With PET-OMat-S (machine-learned potential), we obtain for rhombohedral MgZnSiGeO6 (R3) (under uniaxial strain of +0.5% in the [0001] direction) a total energy per atom referenced to zero strain of 0.200 meV per atom and a uniaxial stress σ (positive in tension) of 1.299 GPa.
With PBEsol, we obtain for cubic Zn4SO3 (P-43m) a theoretical E_gap of 0.3 eV.
With r²SCAN+rVV10, we obtain for orthorhombic Ca3GeN (Pnma) a crystallographic density D_x of 3.13 g cm⁻³, an energy above the convex hull of competing phases of -7 meV per atom, a cohesive energy (E_coh) of 4.00 eV per atom and a DOS(E_F) of 0.16 per eV per atom.
Calculations on rhombohedral germanium selenide with PBEsol yield a min. optical phonon freq. at Γ (imag. as negative) of 75.01 1/cm, a directionally averaged lattice thermal conductivity κ_L at 300 K of 3.967 W/m·K, a lattice thermal conductivity perpendicular to the c axis at 300 K of 4.247 W/m·K, a c-axis component of the lattice thermal conductivity tensor at 300 K of 3.407 W/m·K and a direction-averaged lattice contribution to the thermal conductivity at 300 K with every element isotopically pure of 4.092 W/m·K. In the lab, GeSe (Pnma) shows a thermal conductivity of 2.2 W/(m K) (polycrystal, 300 K) and a thermal conductivity of 1.57 W/(m K) (polycrystal, 94% dense, 300 K, laser flash).
Calculations on tetragonal GdPt2B2C (I4/mmm) with r2SCAN yield an enthalpy of formation of -0.7 eV per atom.
Calculations on orthorhombic rubidium europium bromide RbEuBr3 (Pnma) with HSE06 yield a theoretical E_g^dir of 3.27 eV.
Calculations on tetragonal barium samarium palladium oxide BaSm2PdO5 (P4/mbm) with PBE (remark: 4f levels left out) yield a theoretical E_g^dir of 2.28 eV.
Calculations on Rh2RuO6 (P42/mnm) with PBEsol yield a crystallographic density D_x of 7.25 g cm⁻³ and a DOS(E_F) of 0.42 per eV per atom.
Calculations on orthorhombic potassium tetrafluoroindate (KInF4) (Cmc21) with r2SCAN yield a crystallographic density D_x of 3.67 g cm⁻³, an energy above the convex hull of competing phases of 13 meV per atom and a cohesive energy (E_coh) of 4.05 eV per atom.
Calculations on pyrargyrite silver thioantimonite (R3c) with PBEsol yield a theoretical E_g^dir of 0.96 eV.
With HSE06, we obtain for chalcopyrite CuTlSe2 a theoretical E_gap of 0.0 eV.
With r²SCAN+rVV10, we obtain for monoclinic Rb2TeSeS (Cm) an enthalpy of formation of -1.0 eV per atom.
Calculations on the (111) surface of Au2Al (Fm-3m) with r²SCAN+rVV10 yield a WF of 4.8 eV.
With r2SCAN, we obtain for ZnTa2O6 (P42/mnm) an enthalpy of formation of -2.8 eV per atom.
Calculations on Mo5Re3 (Im-3m) with r2SCAN yield a crystallographic density D_x of 14.07 g cm⁻³, an energy above the convex hull of competing phases of 52 meV per atom, a cohesive energy (E_coh) of 6.31 eV per atom and a DOS(E_F) of 0.83 per eV per atom.
With r2SCAN, we obtain for cubic intermetallic TiWCuAl (F-43m) a min. optical phonon freq. at Γ (imag. as negative) of 164.9 1/cm, an electron-phonon coupling constant λ of 0.277 and an electronic mean free path ℓ at 300 K of 3.692 nm.